Q: What does r²SCAN+rVV10 give for SnBiNaCl₆ [No. 163]?
A: The absolute value of the nuclear quadrupole coupling constant of bismuth is 37.4 MHz, the max. NQR freq. (Bi) is 6.23 MHz, the electric field gradient V_zz at Sn is 0.87 ×10²¹ V/m², the asymmetry parameter η of the Sn EFG tensor is 0.00, the electric field gradient V_zz at Cl is 10.9 ×10²¹ V/m² and the asymmetry parameter η of the Cl EFG tensor is 0.59.

Q: What does DFT-LDA give for Si₄C₃Ge [No. 121] (+1.6% uniaxial strain along [001], other dimensions held)?
A: The strain energy is 2.368 meV/atom and the uniaxial stress (+ tensile, − compressive) is 4.509 GPa.

Q: What does r2SCAN meta-GGA give for a pair of Si_Ta and Ta_Si antisite defects in C40 TaSi₂ [No. 181] (charge: 0)?
A: The energy required to interchange two atoms on nearby lattice sites is 4.89 eV.

Task: estimate the r2SCAN meta-GGA result for full-Heusler AlMnIr₂.
Answer: theoretical density 14.11 g/cm3, energy above the convex hull of competing phases 18 meV/atom, E_coh 6.02 eV atom⁻¹ and DOS at the Fermi level 0.44 per eV per atom

Q: What does HSE06 hybrid DFT give for the (100) surface of Cd2HgS2Te [I-4m2] (10.8 Å film)?
A: The surface electron affinity χ is 4.27 eV.

Task: estimate the r²SCAN shifted to the HSE06 gap + spin-orbit coupling result for Sr2PbSe3 [Immm].
Answer: calculated optical absorption onset relative to E_g 0.00 eV, absorption threshold for vertical transitions at α = 10 μm⁻¹ 2.20 eV, α_direct at λ = 589 nm 2.1 per μm and ideal PCE at 0.5 μm absorber thickness (direct transitions only) 20.7 %

Task: estimate the r²SCAN + spin-orbit coupling result for C₁₃H₉ClF₅N [No. 7].
Answer: magnitude of the valence-band spin splitting 4 meV and SOC-induced conduction-band spin splitting 0.00 meV

Q: What does r2SCAN meta-GGA give for a neutral As monovacancy (site 2 of 4) in Pd₄MgAs₂ [No. 1] (28-atom cell, from the pure elements)?
A: The energy of formation is 1.28 eV.

Q: What does PET-MAD-S 1.6 (machine-learned potential) give for KAt [No. 225]?
A: The volume per atom is 50.0 Å^3/atom.

Q: What does GGA-PBEsol give for MnLaSbO₆ [No. 149]?
A: The net magnetic moment μ is 0.33 μB per atom.

Task: estimate the r2SCAN meta-GGA result for RhY₃ [No. 62].
Answer: maximum zone-center phonon frequency without the nonanalytic correction 178 1/cm, lowest optic-mode frequency ω_opt,min 31 1/cm and frequency ω for in-phase motion of yttrium and its periodic copies 120.6 1/cm

Task: estimate the HISS result for ilmenite-type ZnSnO3 [R-3].
Answer: calculated E_gap 4.42 eV
In the lab, it shows a band gap of 3.7 eV (powder, optical absorption).

Task: estimate the r2SCAN meta-GGA result for PtCuAgO₄ [No. 12] (at 600 K).
Answer: frequency below which phonons contribute 50% of κ_L 54 1/cm and frequency below which phonons contribute 90% of κ_L 231 1/cm

Task: estimate the r²SCAN+rVV10 result for AlHgTeBr [No. 156].
Answer: heat of formation -0.57 eV atom⁻¹

Task: estimate the r2SCAN meta-GGA result for Na2GeTeS4 [I-4].
Answer: centre of gravity of the occupied Te 5p states with respect to the top of the valence band -2.63 eV, sulfur 3p occupation number per atom 4.7 and centre of gravity of the occupied S 3p states with respect to the top of the valence band -2.32 eV

Task: estimate the r²SCAN+rVV10 result for La3As2O [Pnma].
Answer: electric field gradient V_zz at O 0.62 ×10²¹ V/m², asymmetry parameter η of the O EFG tensor 0.48, absolute value of the nuclear quadrupole coupling constant of oxygen 0.382 MHz and max. NQR freq. (O) 0.110 MHz

Q: What does r²SCAN + spin-orbit coupling give for MgCaSrAsP [No. 36]?
A: The valence-band split-off energy is 0.16 eV, the magnitude of the valence-band spin splitting is 36 meV, the spin-splitting coefficient α_VB is 0.53 eV Å and the SOC-induced conduction-band spin splitting is 0.00 meV.

Task: estimate the HSE06 hybrid DFT result for RuYH₄ [No. 14].
Answer: calculated E_gap 0.00 eV

Task: estimate the r2SCAN meta-GGA result for ZrPt7Si2 [I4/mmm].
Answer: DOS at the Fermi level 0.21 per eV per atom

Q: What does r2SCAN meta-GGA give for PtNi₈Co₂ [No. 12]?
A: The log-log slope of magnetic moment versus volume is 0.59 and the B is 224 GPa.

Task: estimate the r2SCAN meta-GGA result for BiAlNi₂Zr₂ [No. 122] (at 300 K).
Answer: third-order anharmonic force in classically sampled thermal configurations as a percent of the harmonic force 12, % of heat-carrying phonon scattering from 4ph processes 2 and percent of lattice heat conduction due to interband phonon tunneling 2

Q: What does r²SCAN + spin-orbit coupling give for SnCdPb₂Cl₈ [No. 10]?
A: The magnitude of the valence-band spin splitting is 0.00 meV, the spin-splitting coefficient α_VB is 0.00 eV Å, the SOC-induced conduction-band spin splitting is 0.00 meV and the spin-splitting parameter α of the conduction band is 0.00 eV Å.

Q: What does r2SCAN meta-GGA give for CsTa3O6(SeO3)2 [P-3m1]?
A: The CBM effective mass is 1.20 mₑ.

Task: estimate the r²SCAN+rVV10 shifted to the HSE06 gap result for LiGaHfCl6 [P-31c].
Answer: static refractive index n(0) 1.93, high-frequency dielectric constant 3.71, n(589 nm) 1.99, zero-frequency electronic birefringence Δn(0) 0.022, optical birefringence at 589 nm 0.031 and Abbe no. 18

Task: estimate the r²SCAN+rVV10 result for C₁₂H₃₆Br₂P₄Tc [No. 121].
Answer: heat of formation -0.25 eV atom⁻¹

Task: estimate the HSE06 hybrid DFT result for a neutral Ga monovacancy in GaRu₃Ti₂ [No. 123] (24-atom cell, from the pure elements) (remark: doubtful: it includes the strain energy of another functional's geometry).
Answer: energy of formation 4.43 eV

Q: What does GGA-PBEsol give for NbZrSiC [No. 187]?
A: The calculated E_gap is 0.00 eV.

Q: What does HSE06 hybrid DFT give for PbPt₅Si [No. 123]?
A: The calculated band gap in the presence of spin-orbit coupling is 0.00 eV.

Task: estimate the HSE06 hybrid DFT result for SbH₂Cl₆ [No. 15].
Answer: max abs(m) in Cl atomic spheres 0.20 Bohr magnetons and max abs(m) in Sb atomic spheres 0.17 Bohr magnetons

Q: What does rev-vdW-DF2 give for W₃NbS₇Se [No. 156] (-0.75% biaxial strain in the (0001) plane)?
A: The volume per atom is 18.3 Å^3/atom.

Task: estimate the PET-MAD-S 1.6+D3(BJ) (machine-learned potential) result for Na₃HCl₂ [No. 164].
Answer: heat of formation -1.52 eV atom⁻¹

Task: estimate the r2SCAN meta-GGA result for SnPdSm [No. 62].
Answer: real permittivity ε′ at 633 nm 1.3 and imaginary relative permittivity (2nk) at 633 nm 13